Bromine (Br) has a first ionization potential of 1140 kJ/mol. The measured first ionization potential of krypton (Kr) is 1351 kJ/mol. The first ionization potential of rubidium (Rb) is 403 kJ/mol. What is the first ionization potential of strontium (Sr)? It is 549 kJ/mol. The element yttrium (Y) has a first ionization potential of 600 kJ/mol. For zirconium (Zr), the first ionization potential is 640 kJ/mol. The first ionization potential of niobium (Nb) is 652 kJ/mol. What is the first ionization potential of molybdenum (Mo)? It is 684 kJ/mol. The first ionization potential of technetium (Tc) is 687 kJ/mol. The first ionization potential of ruthenium (Ru) is 710 kJ/mol.